Calculated properties

[DFT (PBE)] tetragonal TaMnNi2 (I4/mmm, #139): V/N = 12.8 Å^3/atom
[r2SCAN meta-GGA] RbBrO3 (R3m): V/N = 18.0 Å^3/atom
[r2SCAN meta-GGA] cubic LiLaHoAl (F-43m, #216): V/N = 26.2 Å^3/atom
[r2SCAN meta-GGA] triclinic LiNi2TeO6 (P1, #1): V/N = 10.0 Å^3/atom
[DFT (PBEsol)] LiAlBr4 (P21/m): V/N = 29.8 Å^3/atom
[r2SCAN meta-GGA] triclinic NaAlGe2O6 (P1, #1): V/N = 16.0 Å^3/atom
[r2SCAN+rVV10] monoclinic CrMoO4(P2O7) (P21/m, #11): V/N = 12.4 Å^3/atom
[r2SCAN meta-GGA] monoclinic AuPS4 (C2/c, #15): V/N = 28.5 Å^3/atom; vs experiment: AuPS4 (P-1): volume 26.50 Å³/atom (diffraction)